Computed values

compound; symmetry; case; method; volume per atom [Å³ per atom]; measured
wurtzite SiC; -; -; GFN1-xTB (tight binding); 11.3; volume = 10.34 Å³/atom (diffraction)
Ni31Ge6Si6; No. 150; -; DFT-PBEsol; 10.9; -
B2NAs; No. 115; [110] axis strained uniaxially by +1.5%; DFT-PBE; 9.8; -
beta-MoSi2; P6422; -; DFT (r2SCAN); 13.3; MoSi2 (I4/mmm): volume = 13.42 Å³/atom (diffraction)
NaBrO2; No. 15; -; DFT (r2SCAN); 15.5; -
Mg2CoWO6; No. 146; -; r2SCAN+U; 10.6; -
YAlN2; No. 129; -; DFT-PBEsol; 11.8; -
B2 CuSc; -; -; DFT-PBEsol; 16.4; volume = 17.26 Å³/atom (diffraction)
RaMo3Se3; No. 176; -; r2SCAN+rVV10; 23.1; -
BiIBr2; No. 62; -; r2SCAN+D3; 38.2; -
ordered Na0.75Li0.25H; No. 221; -; MS2; 12.3; -
Zr5AgSn3; P63/mcm; -; DFT (r2SCAN); 21.7; -
MnF3; No. 63; -; r2SCAN+U; 12.0; MnF3 (C2/c): volume = 12.55 Å³/atom (diffraction)
NaInO2; No. 166; [0001] axis strained uniaxially by -0.75%; SevenNet-0 (machine-learned potential); 12.9; -
Pd6InPb; No. 225; -; DFT (r2SCAN); 16.4; -
SbOCl; Pnma; -; r2SCAN+rVV10; 22.2; SbOCl (P21/c): volume = 22.66 Å³/atom (diffraction)